{"formula": "cubic IrRu3", "sg": "Pm-3m", "xc": "DFT (PBEsol)", "average linear thermal expansion coefficient at 300 K [10⁻⁶/K]": 6.937, "macroscopic Grüneisen parameter at 300 K": 2.513, "C_p at 300 K [J/(mol K)]": 98.32, "entropy at 298.15 K [J/(mol K)]": 125.60}
{"formula": "chalcopyrite GaLiTe2", "sg": "I-42d", "case": "pressure: 2 GPa", "lab value": "GaLiTe2 (chalcopyrite, I-42d) at ambient pressure: linear thermal expansion coefficient = 9.8 10⁻⁶/K (303 to 563 K, variable-temperature powder XRD)", "xc": "PET-OMAD-S (machine-learned potential)", "lowest optical phonon frequency at Γ (imaginary shown as negative) [1/cm]": 44.62, "average linear thermal expansion coefficient at 300 K [10⁻⁶/K]": 8.130, "macroscopic Grüneisen parameter at 300 K": 0.679, "C_p at 300 K [J/(mol K)]": 91.92, "entropy at 298.15 K [J/(mol K)]": 148.80}
{"formula": "tetragonal AgBr2Li", "sg": "P-4m2", "case": "temperature: 300", "xc": "PET-OMAD, anharmonic (SCPH), at 300 K (on a structure that the potential relaxed and DFT didn't)", "MLIP-based SCPH volume V at T = 300 K [Å³/atom]": 27.01, "SCPH vibrational entropy S_vib at 300 K (MLIP) [J/(mol K)]": 178.0}
{"formula": "trigonal ordered In0.5Al0.5Sb", "sg": "P3m1", "xc": "DFT (PBEsol)", "lowest optical phonon frequency at Γ (imaginary shown as negative) [1/cm]": 34.46, "average linear thermal expansion coefficient at 300 K [10⁻⁶/K]": 3.891, "linear thermal expansion coefficient perpendicular to the c axis at 300 K [10⁻⁶/K]": 3.588, "CTE ∥ c at 300 K [10⁻⁶/K]": 4.498, "macroscopic Grüneisen parameter at 300 K": 0.454, "C_p at 300 K [J/(mol K)]": 47.16}
{"formula": "perovskite O3SrV", "case": "double counting: following, kelvin: 600", "lab value": "O3SrV (Pm-3m): Sommerfeld coefficient = 8.2 mJ/(mol K²) (from about 0.5 to 20 K, by heat-pulse calorimetry, on a polycrystal)", "xc": "PBEsol+DMFT at 600 K, paramagnetic", "gap in the paramagnetic DMFT spectral function [eV]": 0.0, "DMFT mass enhancement": 1.6, "DMFT Sommerfeld coefficient per mole of formula units [mJ/(mol K²)]": 7.7, "max. long-lived local moment m_z (DMFT, PM phase) [μ_B]": 0.4, "largest equal-time local moment ⟨m_z²⟩^(1/2) from dynamical mean-field theory (DMFT) [μ_B]": 1.58}
{"formula": "Lu4AgCu3O12", "sg": "Pm", "xc": "PET-MAD, quasi-harmonic to first order, at constant pressure (on a structure that the potential relaxed and DFT didn't)", "constant-pressure heat capacity at 300 K from a machine-learning potential [J/(mol K)]": 392}
{"formula": "hexagonal Au2Ta", "sg": "P6/mmm", "case": "element: Au", "xc": "PBEsol, harmonic, at constant volume", "vibrational heat capacity at 298 K from PBEsol harmonic phonon calculations [J/(mol K)]": 72.6}
{"formula": "rutile SnO2", "sg": "P42/mnm", "lab value": "standard entropy = 49 J/(mol K) (298 K)", "xc": "PET-OMAD-S (machine-learned potential)", "entropy at 298.15 K [J/(mol K)]": 56.97}
{"formula": "cubic CeS2", "sg": "Fm-3m", "xc": "r²SCAN, quasi-harmonic to first order, at constant pressure", "constant-pressure heat capacity C_p at 300 K computed with the r2SCAN functional [J/(mol K)]": 71.4}
{"formula": "YRu2Si2", "sg": "Fmmm", "xc": "PET-OMAD-S (machine-learned potential)", "average linear thermal expansion coefficient at 300 K [10⁻⁶/K]": 7.812, "macroscopic Grüneisen parameter at 300 K": 1.523, "C_p at 300 K [J/(mol K)]": 111.30, "entropy at 298.15 K [J/(mol K)]": 131.50}
{"formula": "tetragonal Mo2O8PbSr", "sg": "I-4", "xc": "PET-OMAD-S (machine-learned potential)", "average linear thermal expansion coefficient at 300 K [10⁻⁶/K]": 13.96, "macroscopic Grüneisen parameter at 300 K": 1.287, "C_p at 300 K [J/(mol K)]": 238.6, "entropy at 298.15 K [J/(mol K)]": 301.0}
{"formula": "tetragonal OSbTbZn", "sg": "P4/nmm", "xc": "PBEsol, harmonic", "S_vib (298 K, PBEsol) [J/(mol K)]": 144.0, "PBEsol frequency of the softest cell-doubling mode (negative values denote imaginary modes) [1/cm]": 20, "GGA-PBEsol frequency of the top Gamma-point phonon excluding the LO shift [1/cm]": 464, "average phonon frequency (PBEsol) [1/cm]": 185, "ZPE (PBEsol) [meV atom⁻¹]": 34.4, "upper-to-lower edge frequency ratio of the lowest phonon band gap (PBEsol, 1 if no gap)": 1.40}
{"formula": "rhombohedral La2LuO6Sc", "sg": "R3", "xc": "PBEsol, harmonic", "upper bound over lower bound of the lowest phononic bandgap from DFT-PBEsol (taken as 1 without a gap)": 1.06, "ZPE (PBEsol) [meV atom⁻¹]": 53.8, "S_vib (298 K, PBEsol) [J/(mol K)]": 237}
{"formula": "cubic Cl2Pb", "sg": "Fm-3m", "lab value": "Cl2Pb (Pnma): heat capacity = 75.6 J/(mol K) (273 K)", "xc": "r²SCAN, harmonic, at constant volume", "harmonic heat capacity at 298 K by r2SCAN [J/(mol K)]": 72.9}
{"formula": "tetragonal Ge2HfTa2", "sg": "P4/mbm", "case": "element: Ge", "xc": "a learned potential, harmonic, at constant volume, on a structure that the potential relaxed and DFT didn't", "harmonic heat capacity at 298 K by a learned potential [J/(mol K)]": 117.5}
{"formula": "rhombohedral HgK4P2", "sg": "R-3m", "xc": "PET-OMAD-S (machine-learned potential)", "entropy at 298.15 K [J/(mol K)]": 308.84}
{"formula": "trigonal BiCdHSr", "sg": "P3m1", "case": "element: Sr", "xc": "PBEsol, harmonic", "upper bound over lower bound of the lowest phononic bandgap from DFT-PBEsol (taken as 1 without a gap)": 1.25, "ZPE (PBEsol) [meV atom⁻¹]": 46.6, "S_vib (298 K, PBEsol) [J/(mol K)]": 157.2, "PBEsol strontium phonon band center [1/cm]": 85, "average force constant of the Sr atoms from DFT-PBEsol [N/m]": 42, "single-axis r.m.s. vibration amplitude of strontium at 0 K calculated with the PBEsol functional [Å]": 0.0519}
{"formula": "B20 PtAl", "sg": "P213", "case": "at 2.5 GPa", "xc": "PET-OMAD-S (machine-learned potential)", "lowest optical phonon frequency at Γ (imaginary shown as negative) [1/cm]": 93.65, "average linear thermal expansion coefficient at 300 K [10⁻⁶/K]": 9.843, "macroscopic Grüneisen parameter at 300 K": 2.180, "C_p at 300 K [J/(mol K)]": 46.26, "entropy at 298.15 K [J/(mol K)]": 61.62}
{"formula": "C14 ZrAl2", "sg": "P63/mmc", "lab value": "melting point = 1645 °C", "xc": "PET-MAD, by thermodynamic integration", "m.p. (universal ML force field) [K]": 2081, "heat of fusion by a universal potential [kJ/mol]": 106.8, "relative volume change upon melting from a universal machine-learning interatomic potential [%]": 9.7}
{"formula": "MoH2", "sg": "Fm-3m", "xc": "r²SCAN, harmonic, at constant volume", "harmonic heat capacity at 298 K by r2SCAN [J/(mol K)]": 28.8}
{"formula": "half-Heusler NbRuSb", "xc": "DFT (PBEsol)", "lowest optical phonon frequency at Γ (imaginary shown as negative) [1/cm]": 189.0, "average linear thermal expansion coefficient at 300 K [10⁻⁶/K]": 5.872, "macroscopic Grüneisen parameter at 300 K": 1.625, "C_p at 300 K [J/(mol K)]": 70.41, "entropy at 298.15 K [J/(mol K)]": 91.23}
{"formula": "triclinic CrHg2O5", "sg": "P-1", "xc": "r²SCAN+U+rVV10, harmonic, at constant volume", "phonon heat capacity at 298 K in the harmonic approximation (r2SCAN+U) [J/(mol K)]": 153.6}
{"formula": "Heusler Ni2ScSn", "sg": "Fm-3m", "xc": "PET-OMAD-S (machine-learned potential)", "lowest optical phonon frequency at Γ (imaginary shown as negative) [1/cm]": 108.5, "average linear thermal expansion coefficient at 300 K [10⁻⁶/K]": 14.99, "macroscopic Grüneisen parameter at 300 K": 2.244, "C_p at 300 K [J/(mol K)]": 97.60, "entropy at 298.15 K [J/(mol K)]": 141.04}
{"formula": "CsYCN2F2", "sg": "Pnma", "xc": "a learned potential, harmonic, at constant volume, on a structure that the potential relaxed and DFT didn't", "harmonic heat capacity at 298 K by a learned potential [J/(mol K)]": 137.9}
{"formula": "hexagonal Hf5NiSb3", "sg": "P63/mcm", "xc": "PBEsol, quasi-harmonic to first order, at constant pressure, with the electrons' part, if any", "C_p at 300 K (PBEsol) [J/(mol K)]": 224.1}
{"formula": "Cu3AlIn2O6", "sg": "C2/m", "xc": "PET-OMAD-S (machine-learned potential)", "average linear thermal expansion coefficient at 300 K [10⁻⁶/K]": 6.783, "macroscopic Grüneisen parameter at 300 K": 1.083, "C_p at 300 K [J/(mol K)]": 235.2, "entropy at 298.15 K [J/(mol K)]": 256.0}
{"formula": "tetragonal Al2GaInN4", "sg": "P-42m", "xc": "PET-OMAD-S (machine-learned potential)", "lowest optical phonon frequency at Γ (imaginary shown as negative) [1/cm]": 140.7, "average linear thermal expansion coefficient at 300 K [10⁻⁶/K]": 3.280, "macroscopic Grüneisen parameter at 300 K": 0.705, "C_p at 300 K [J/(mol K)]": 138.16, "entropy at 298.15 K [J/(mol K)]": 122.88}
{"formula": "Cu2MnO4", "sg": "Imma", "xc": "PET-OMat, harmonic, on a structure that the potential relaxed and DFT didn't", "upper-to-lower edge frequency ratio of the lowest phonon band gap (machine-learning potential, 1 if no gap)": 1, "zero-point energy from a machine-learned potential [meV atom⁻¹]": 58.4, "vibrational entropy at 298 K from a machine-learning potential [J/(mol K)]": 144.2}
{"formula": "α-Zr", "sg": "P63/mmc", "lab value": "linear thermal expansion coefficient = 5.8 10⁻⁶/K (alpha, hcp, 293 to 373 K), Grüneisen parameter = 0.771, heat capacity = 25.5 J/(mol K) (hcp, 298 K), standard entropy = 39 J/(mol K) (298 K)", "xc": "DFT (PBEsol)", "lowest optical phonon frequency at Γ (imaginary shown as negative) [1/cm]": 66.34, "average linear thermal expansion coefficient at 300 K [10⁻⁶/K]": 5.282, "macroscopic Grüneisen parameter at 300 K": 0.847, "C_p at 300 K [J/(mol K)]": 25.00, "entropy at 298.15 K [J/(mol K)]": 40.95}
{"formula": "Al2BP3", "sg": "Imm2", "xc": "DFT (PBEsol)", "average linear thermal expansion coefficient at 300 K [10⁻⁶/K]": 3.441, "macroscopic Grüneisen parameter at 300 K": 0.573, "C_p at 300 K [J/(mol K)]": 115.50, "entropy at 298.15 K [J/(mol K)]": 107.46}
{"formula": "Rh", "case": "pressure: 15 GPa", "lab value": "Rh (Fm-3m) at ambient pressure: heat capacity = 25 J/(mol K) (at STP), standard entropy = 32 J/(mol K) (298 K); Rh (fcc, Fm-3m) at ambient pressure: linear thermal expansion coefficient = 8.4 10⁻⁶/K (298 K), Grüneisen parameter = 2.3 (293 K)", "xc": "DFT (PBEsol)", "average linear thermal expansion coefficient at 300 K [10⁻⁶/K]": 5.856, "macroscopic Grüneisen parameter at 300 K": 2.132, "C_p at 300 K [J/(mol K)]": 24.15, "entropy at 298.15 K [J/(mol K)]": 28.40}
{"formula": "purple plague (Al2Au)", "xc": "PET-OMAD-S (machine-learned potential)", "lowest optical phonon frequency at Γ (imaginary shown as negative) [1/cm]": 221.4, "average linear thermal expansion coefficient at 300 K [10⁻⁶/K]": 11.57, "macroscopic Grüneisen parameter at 300 K": 1.678, "C_p at 300 K [J/(mol K)]": 69.78, "entropy at 298.15 K [J/(mol K)]": 91.17}